Simulation summary

## Sc4ZrAl in Cmmm, orthorhombic
r²SCAN results
elastic constant (C11): 96.2 GPa
elastic constant (C12): 44.1 GPa
elastic constant (C13): 55.0 GPa
elastic constant (C22): 120 GPa
elastic constant (C23): 46.8 GPa
elastic constant (C33): 95.6 GPa

## Ca2SiSe4 in Ama2, orthorhombic
r2SCAN+rVV10 results
energy above hull: 26 meV/atom
cohesive energy: 4.39 eV/atom
density: 3.93 g/cm³

## GdCmS3 in Pnma, orthorhombic
r²SCAN results
formation energy: -2.31 eV/atom

## bcc Ta(110) on monoclinic Nb2O5(001)
r2SCAN+rVV10 results
shortest distance across: 2.06 Å
interface dipole: -0.45 eV

## wurtzite ZnO in P63mc, hexagonal, -2.4% biaxial strain parallel to (10-10)
HSE06 results
remark: without LO-TO splitting
highest zone-center phonon frequency: 558 cm-1
measured: ZnO (P63mc): highest zone-centre phonon 552 cm⁻¹ (the silent B1 mode, at 10 K, by inelastic neutron scattering, on a single crystal)

## Ni3Cu in R-3m
HSE06 results
net magnetic moment: 0.63 μB/atom

## La3Ni2Pt7 in R-3m, rhombohedral
r²SCAN results
shear modulus: 61.7 GPa
Young's modulus: 164 GPa
Poisson ratio: 0.33
density: 14.2 g/cm³
hydrostatic bulk modulus: 162 GPa
universal anisotropy index: 0.26

## Lu2RuRh in Fm-3m
r²SCAN results
electrons per atom (filled shells, Lu 5d): 2.1
band centre from the Fermi level (filled shells, Lu 5d): -2.22 eV
electrons per atom (filled shells, Lu 4f): 14
band centre from the Fermi level (filled shells, Lu 4f): -3.90 eV
electrons per atom (filled shells, Ru 4d): 7.5
band centre from the Fermi level (filled shells, Ru 4d): -1.56 eV

## AgIn(SO4)2 in C2/m, monoclinic
HSE06 results
computed band gap: 4.48 eV

## Na3Ca2TaO6 in C2/m
r²SCAN results
volume: 12.8 Å³/atom
measured: Na3Ca2TaO6 (Fddd): volume 12.81 Å³/atom (298 K, diffraction)

## Ba3P3O10Cl in Pca21, orthorhombic, r²SCAN-relaxed geometry
HSE06 with spin-orbit coupling results
computed least direct gap: 7.03 eV

## trigonal Sm2O2Se(01-11)/cubic GaAs(110) junction
r2SCAN+rVV10 with HSE06 band edges results
remark: 4f levels left out
valence offset (film less substrate): -1.26 eV
conduction offset (film less substrate): 0.409 eV

## Sr2H3B5O11 in C2, monoclinic
r²SCAN results
formation energy: -2.51 eV/atom

## CdNpVO6 in C2/c, monoclinic
HSE06 results
computed band gap: 2.89 eV

## NbV2C2 in R-3m, rhombohedral
LDA results
density of states within about 0.2 eV of the Fermi level: 0.503 states/eV per atom

## C12H16Cl2CuN4O2 in P-1, triclinic
r2SCAN+rVV10 results
field gradient Vzz (Cu): -9.86 ×10²¹ V/m²
field gradient's asymmetry (Cu): 0.14
quadrupole coupling size (Cu): 52.4 MHz
highest NQR line (Cu): 26.3 MHz
field gradient Vzz (O): 16.3 ×10²¹ V/m²
field gradient's asymmetry (O): 0.57